Ni0.067B0.933As in F-43m, configurationally random alloy by r²SCAN -> ΔH_f -0.1 eV per atom
anatase-type zirconium oxide, spin-restricted by r²SCAN -> ΔH_f -3.7 eV per atom [experimental value: ZrO2 (baddeleyite, P21/c): formation enthalpy = -1097.5 kJ/mol (298 K)]
CuPd3Ca3 in Cmcm by r²SCAN -> ΔH_f -0.6 eV per atom
AgNiAs2 in P-3m1 by r²SCAN -> ΔH_f -0.1 eV per atom
orthorhombic strontium difluoride by r²SCAN -> ΔH_f -4.2 eV per atom [experimental value: SrF2 (Fm-3m): formation enthalpy = -1218 kJ/mol (powder, 298 K, precipitation calorimetry)]
Sc6N3S2O in C2/m by PBEsol -> ΔH_f -2.2 eV per atom
ZnZrSc in Cmcm by r²SCAN -> ΔH_f -0.2 eV per atom
SrCs2P2O7 in C2/c by r²SCAN -> ΔH_f -2.7 eV per atom
Pa2ThK3O9 in P-3m1 by r²SCAN -> ΔH_f -3.2 eV per atom
CuIrGd in Imma by r²SCAN -> ΔH_f -0.6 eV per atom
Cd2Au2YMg in P-3m1 by AM05 -> ΔH_f -0.5 eV per atom
RhIrBaO6 in P-31m by LDA (remark: doubtful: it includes the strain energy of another functional's geometry) -> ΔH_f -1.6 eV per atom
Be2Hg2SeTe3 in P3m1 by PBEsol -> ΔH_f -0.2 eV per atom
IrMn2 in I4_1/amd by r²SCAN -> ΔH_f -0.4 eV per atom
cotunnite-type barium dibromide by HSEsol -> ΔH_f -2.5 eV per atom [experimental value: formation enthalpy = -180.38 kcal/mol (298 K)]
AgSrGe2 in P2_1/m by r²SCAN -> ΔH_f -0.4 eV per atom
Sn2GePb5 in P3m1 by PET-OMat-S (machine-learned potential) -> ΔH_f 0.2 eV per atom
Cr4LaC4 in I4/m by r²SCAN -> ΔH_f -0.1 eV per atom
MgSb4Te7 in P-3m1 by vdW-DF-cx (remark: doubtful: it includes the strain energy of another functional's geometry) -> ΔH_f -0.3 eV per atom
LuCd4O(BO3)3 in Cm by r2SCAN0 -> ΔH_f -2.3 eV per atom
Al2BeTe4 in Amm2 by r2SCAN+rVV10 -> ΔH_f -0.4 eV per atom
CrLiPO4 in P2_1/m by r2SCAN+U -> ΔH_f -2.4 eV per atom
LiAlSi in F-43m by PET-OMAD-S (machine-learned potential) -> ΔH_f -0.2 eV per atom
Ru2MgCaGe2 in P4mm by r²SCAN -> ΔH_f -0.5 eV per atom
Mg4In4SiTe12 in C2 by r2SCAN+rVV10 -> ΔH_f -0.6 eV per atom
WRhPt4 in Pmmm by r²SCAN -> ΔH_f -0.2 eV per atom
In3Ni2La in P6/mmm by r²SCAN -> ΔH_f -0.4 eV per atom
kesterite Cu2ZnGeS4 in I-4 by r2SCAN-L -> ΔH_f -0.5 eV per atom
IrGe in Pnma by PBEsol -> ΔH_f -0.3 eV per atom [experimental value: formation enthalpy = -66.21 kJ/mol (direct synthesis calorimetry)]
ZrBa3O5 in P2/c by r²SCAN -> ΔH_f -3.2 eV per atom
PuSr3N4 in Fmm2 by r²SCAN -> ΔH_f -1.0 eV per atom
Ba3As2S8 in R-3m by r2SCAN+rVV10 -> ΔH_f -1.3 eV per atom